Simulation summary

A two-dimensional crystal of W₂MoS₃Se₃ (space group Cm) (number of layers: 1) was studied in optB86b-vdW (remark: doubtful), where its surface ionisation energy equals 5.47 eV. Within r²SCAN+D4, a two-dimensional crystal of InSbSe₃ (space group R3m) (number of layers: 1) (remark: doubtful) is found to have a surface ionisation energy of 6.07 eV. In experiments on GeS (orthorhombic (GeS-type, Pnma)), the surface ionisation energy is 5.7 eV (photoemission). A two-dimensional crystal of GeS (space group R3m) (number of layers: 1) was studied in LDA (remark: doubtful), where its surface ionisation energy equals 6.70 eV. A thin film exposing the (001) face of BaCl₂ (approximately 9 Å thick) was studied in r²SCAN+D4, where its ionisation energy equals 7.18 eV.